Computed values

Formula & Symmetry & System & Theory & Linear specific heat coefficient γ [mJ/(mol K²)] & observed \\
\hline
Sc$_{4}$CoGa$_{3}$ & Pmm2 & - & PBEsol+DMFT & 16.464 & - \\
paramontroseite VO$_{2}$ & - & +2.4% (010) biaxial strain, out-of-plane dimension fixed & PBEsol+DMFT & 29.964 & - \\
TiSe2 & R3m & - & PBEsol+DMFT & 1.464 & - \\
NiSi & Pmmn & - & PBEsol+DMFT & 1.330 & NiSi (Pnma): Sommerfeld coefficient 1.73 mJ/(mol K²) \\